Compound & Space group & Theory & Result & measured \\
\hline
La4AgAuN & Cmcm & r2SCAN & modulus of rigidity (G) 19.4 GPa; modulus of elasticity in tension 52.9 GPa; Poisson's ratio ν 0.36; mass per unit volume 7.45 g/cc; K 62.6 GPa; elastic anisotropy index Aᵁ 0.56 & - \\
HoCoC2 & Amm2 & r2SCAN & modulus of rigidity (G) 106 GPa; modulus of elasticity in tension 267 GPa; Poisson's ratio ν 0.26; mass per unit volume 8.80 g/cc; K 176 GPa; elastic anisotropy index Aᵁ 0.45 & - \\
LiPd & P$\bar{6}$m2 & r2SCAN & modulus of rigidity (G) 35.6 GPa; modulus of elasticity in tension 94.0 GPa; Poisson's ratio ν 0.32; mass per unit volume 6.86 g/cc; K 85.1 GPa; elastic anisotropy index Aᵁ 1.0 & - \\
CoHfRhZr & F$\bar{4}$3m & r2SCAN & modulus of rigidity (G) 62.3 GPa; modulus of elasticity in tension 165 GPa; Poisson's ratio ν 0.33; mass per unit volume 10.6 g/cc; K 160 GPa; elastic anisotropy index Aᵁ 0.00 & - \\
HfMnRh$_{4}$Zn$_{2}$ & P4/mmm & r2SCAN & modulus of rigidity (G) 80.1 GPa; modulus of elasticity in tension 211 GPa; Poisson's ratio ν 0.32; mass per unit volume 11.2 g/cc; K 192 GPa; elastic anisotropy index Aᵁ 0.63 & - \\
Cu$_{3}$Ti$_{5}$ & P4/mmm & r2SCAN+rVV10 & modulus of rigidity (G) 53 GPa; modulus of elasticity in tension 140 GPa & - \\
Sr2MnO4 & P21/c & r2SCAN+U & modulus of rigidity (G) 31.9 GPa; modulus of elasticity in tension 84.7 GPa; Poisson's ratio ν 0.33; mass per unit volume 4.71 g/cc; K 79.0 GPa; elastic anisotropy index Aᵁ 1.1 & Sr2MnO4 (layered perovskite, I4/mmm): bulk modulus = 129 GPa (quoted from earlier high-pressure experiment) \\
CdLaTl & P6$_{3}$/mmc & r2SCAN & modulus of rigidity (G) 33.1 GPa; modulus of elasticity in tension 82.4 GPa; Poisson's ratio ν 0.24; mass per unit volume 8.91 g/cc; K 50.3 GPa; elastic anisotropy index Aᵁ 0.80 & - \\
TaW$_{8}$ & I4/mmm & r2SCAN & modulus of rigidity (G) 149 GPa; modulus of elasticity in tension 384 GPa; Poisson's ratio ν 0.29; mass per unit volume 18.9 g/cc; K 306 GPa; elastic anisotropy index Aᵁ 0.04 & - \\
SrSn5Te6 & C2/m & r2SCAN+rVV10 & modulus of rigidity (G) 26.2 GPa; modulus of elasticity in tension 65.6 GPa; Poisson's ratio ν 0.25; mass per unit volume 6.10 g/cc; K 44.4 GPa; elastic anisotropy index Aᵁ 3.1 & - \\
GaTe$_{2}$Tl & I4/mcm & r2SCAN+rVV10 & modulus of rigidity (G) 17 GPa; modulus of elasticity in tension 43 GPa & - \\
Mg$_{2}$S$_{8}$Ti$_{3}$Y & R$\bar{3}$m & r2SCAN & modulus of rigidity (G) 29.1 GPa; modulus of elasticity in tension 77.2 GPa; Poisson's ratio ν 0.33; mass per unit volume 3.03 g/cc; K 74.4 GPa; elastic anisotropy index Aᵁ 0.62 & - \\
Co$_{3}$Mn & I4/mmm & r2SCAN & modulus of rigidity (G) 104 GPa; modulus of elasticity in tension 262 GPa; Poisson's ratio ν 0.26; mass per unit volume 8.36 g/cc; K 185 GPa; elastic anisotropy index Aᵁ 0.74 & - \\
MnSe$_{2}$Zn & P3m1 & r2SCAN & modulus of rigidity (G) 20.7 GPa; modulus of elasticity in tension 55.5 GPa; Poisson's ratio ν 0.34; mass per unit volume 4.83 g/cc; K 57.4 GPa; elastic anisotropy index Aᵁ 0.23 & Zn0.5Mn0.5Se (alloy): bulk modulus = 55 GPa (ultrasonic); Zn0.5Mn0.5Se (alloy, wurtzite, P63mc): density = 4.7869 g/cm³ (X-ray density, X-ray diffraction) \\
Ba$_{2}$NaNi$_{3}$O$_{6}$ & C2/m & r2SCAN+U & modulus of rigidity (G) 39.8 GPa; modulus of elasticity in tension 104 GPa; Poisson's ratio ν 0.30; mass per unit volume 5.67 g/cc; K 86.6 GPa; elastic anisotropy index Aᵁ 0.35 & - \\
Pd2P3S & P21 & r2SCAN+rVV10 & modulus of rigidity (G) 65 GPa; modulus of elasticity in tension 168 GPa & - \\
Y2Ir4AlGe3 & P-4m2 & r2SCAN & modulus of rigidity (G) 42.7 GPa; modulus of elasticity in tension 118 GPa; Poisson's ratio ν 0.39; mass per unit volume 11.2 g/cc; K 172 GPa; elastic anisotropy index Aᵁ 0.58 & - \\
Pt$_{2}$Sc$_{3}$Zn & P$\bar{3}$m1 & r2SCAN & modulus of rigidity (G) 36.4 GPa; modulus of elasticity in tension 99.1 GPa; Poisson's ratio ν 0.36; mass per unit volume 9.10 g/cc; K 118 GPa; elastic anisotropy index Aᵁ 0.53 & - \\
Al$_{4}$Fe$_{2}$NiPd & P4/mmm & r2SCAN+rVV10 & modulus of rigidity (G) 86 GPa; modulus of elasticity in tension 218 GPa & - \\
Na2PaI6 & Pnnm & r2SCAN+rVV10 & modulus of rigidity (G) 7 GPa; modulus of elasticity in tension 18 GPa & - \\
CSbTi$_{2}$ & P6$_{3}$/mmc & r2SCAN & modulus of rigidity (G) 54 GPa; modulus of elasticity in tension 143 GPa & - \\
CaYGa2Al2 & P-3m1 & r2SCAN & modulus of rigidity (G) 44.9 GPa; modulus of elasticity in tension 108 GPa; Poisson's ratio ν 0.20; mass per unit volume 3.93 g/cc; K 55.4 GPa; elastic anisotropy index Aᵁ 0.68 & - \\
Sb4As2Te3 & P-3m1 & r2SCAN+D4 & modulus of rigidity (G) 25 GPa; modulus of elasticity in tension 62 GPa & - \\
Au$_{4}$Ga & Cmmm & r2SCAN & modulus of rigidity (G) 15.5 GPa; modulus of elasticity in tension 44.5 GPa; Poisson's ratio ν 0.44; mass per unit volume 15.5 g/cc; K 117 GPa; elastic anisotropy index Aᵁ 2.2 & - \\